C₂₀H₁₀F₂N₂O₂ (space group P2₁/c) by r2SCAN+rVV10 → volume 9.3 Å³/atom
Cu₄Zn₄Zr₃ (space group Immm) by DFT (r2SCAN) → volume 15.4 Å³/atom
BeHgSe₅Zn₃ (space group C2), 20% unlike-species pairs, Imm2 ordering by DFT-PBEsol (remark: doubtful: it relaxed to a cell whose proportions differ from the given one's by over 8%) → volume 22.4 Å³/atom
Sr2CuGeSi2 (space group Fmmm) by r2SCAN+rVV10 → volume 22.7 Å³/atom
Bi₂CdPb₂ (space group I4/mmm) by DFT-PBEsol → volume 34.7 Å³/atom
Al₂CuNi₃Zr₂ (space group P3m1) by DFT (r2SCAN) → volume 14.7 Å³/atom
AuFrNpSe₃ (space group Cmcm) by r2SCAN+rVV10 → volume 30.2 Å³/atom
K4AsP3H4 (space group P1) by PET-MAD-S 1.6 (machine-learned potential) → volume 26.2 Å³/atom
CaCuAl (space group Pnma) by DFT (r2SCAN) → volume 19.7 Å³/atom
SrPbW2O8 (space group I-4) by DFT-PBEsol → volume 14.7 Å³/atom
AgLiSe (space group P6₃/mmc) by DFT (LDA) (remark: doubtful: it relaxed to a cell whose proportions differ from the given one's by over 8%) → volume 17.8 Å³/atom
NiO₃Pr (space group Pnma) by DFT (r2SCAN) → volume 11.1 Å³/atom [observed: volume = 11.08 Å³/atom (diffraction)]